[DFT-HSE06] Rb₁₃Fe₄O₁₇ (No. 1): calculated minimum direct band gap = 1.80 eV, density = 3.77 g/cm³
[r2SCAN+rVV10] SrAc₂Te₂Se (No. 71): minimum plasma energy over polarizations = 3.63 eV, solar-weighted absorptance of a planar surface = 54 %, LSPR quality factor −ε′/ε″ (λ = 633 nm) = 0.00, reflectance at 633 nm = 14 %, luminous transmittance in daylight (200 nm film) = 14 %, 633 nm reflectivity contrast between light polarizations = 17 points
[LAK] HfZrSi₂O₈ (No. 119): calculated max. energy gap near E_F = 5.334 eV, calculated HOMO-LUMO energy gap ΔE_HL = 5.334 eV
[PET-OMAD-S (machine-learned potential)] TaP (P-6m2) (remark: without LO-TO splitting): highest-frequency Γ mode without LO–TO splitting = 372 cm^-1; vs experiment: TaP (non-centrosymmetric body-centred tetragonal (NbAs type), I41md): highest zone-centre phonon 410.9 cm⁻¹ (single crystal, 300 K, polarized micro-Raman)
[r2SCAN+rVV10] La₂ThSnS₆ (No. 11): ΔE_f = -2.04 eV/atom
[DFT-r2SCAN] In₂GaSb₃ (No. 156): a-axis lattice constant = 4.539 Å, c-axis length = 11.14 Å
[DFT-PBEsol] ceria (CeO₂), ε_biax = +0.75% in the (001) plane: lowest q = 0 optical phonon frequency ν_opt (minus sign if imaginary) = 271.0 cm^-1
[DFT-r2SCAN] hexagonal close-packed Mg, ε_biax = -1.5% in the (101̄0) plane: electronic DOS in a window of about ±0.2 eV centered on the Fermi energy = 0.345 states/eV per atom, strain energy = 3.071 meV per atom, half-trace of the in-plane stress tensor (compression negative) = -1.497 GPa
[DFT-PBEsol] CsTmS2 (P63/mmc): ΔE(f → empty bands) in the Hubbard-I limit = 5.9 eV
[BLYP] rock-salt ScSb (Fm-3m): electronic DOS in a window of about ±0.2 eV centered on the Fermi energy = 0.171 states/eV per atom, average electron speed at the Fermi level = 5.850 10⁵ m/s
[rev-vdW-DF2] W2MoReS8 (Pm), sheet, 1 layer: energy of cleavage = 0.50 J m⁻²
[DFT-PBEsol] wurtzite AlP: static dielectric constant κ = 10.6; vs experiment: AlP (zincblende, F-43m): static permittivity 9.8 (298 K)
[DFT-PBEsol] ZrNCl, substitutional selenium on the chlorine site (Se_Cl) in a sheet, 1 out of 8: ΔE_sub = 2.98 eV
[r2SCAN+rVV10] Cd₄SiS₆ (No. 9): density = 4.42 g/cm³, E_compound − E_competing phases = -18 meV per atom, cohesive energy (E_coh) = 3.40 eV/atom; vs experiment: density 4.41 g/cm³ (monoclinic, direct density measurement)
[DFT-PBEsol] tetragonal LiYO2 (I41/amd): magnetic moment per atom = 0.00 μB per atom
[DFT-r2SCAN] InGeP (No. 156): density = 4.87 g/cm³, E_compound − E_competing phases = 32 meV per atom, cohesive energy (E_coh) = 3.44 eV/atom
[r2SCAN+U] BeMnSiO₄ (No. 9): density = 3.39 g/cm³
[DFT-PBEsol] Ti₂RuAl (No. 156): electronic DOS in a window of about ±0.2 eV centered on the Fermi energy = 0.823 states/eV per atom, average electron speed at the Fermi level = 2.647 10⁵ m/s, VRH shear modulus G = 54.99 GPa, polycrystalline Young's modulus (Hill) = 146.1 GPa, elastic modulus C11 = 205.1 GPa, elastic modulus C12 = 96.27 GPa
[DFT-r2SCAN] ZnLa (Pm-3m), on the lattice of MgLa: bulk modulus B_0 = 23 GPa
[DFT-HSE06] Ba₂BiAcO₆ (No. 12): calculated minimum direct band gap = 3.81 eV
[r2SCAN fit to orders] RaNiMn₂O₆ (No. 8), transition: Curie: Weiss temperature θ from a fit to spin-configuration energies = -96 K
[DFT-HSE06] HPO3 (Pbcm): calculated bandgap = 8.16 eV
[DFT-PBEsol] luzonite Cu₃AsS₄, using the Cu₃SbS₄ cell parameters (remark: doubtful): phonon-limited in-plane resistivity ρ_ab at room temperature = 86.60 μΩ·cm, phonon-limited resistivity along the c axis at room temperature = 103.4 μΩ·cm, λ_e-ph = 0.243, electronic MFP λ_e (T = 300 K) = 6.323 nm
[DFT-r2SCAN] BaIn2Ga2 (I4/mmm): average volume per atom = 26.7 Å^3/atom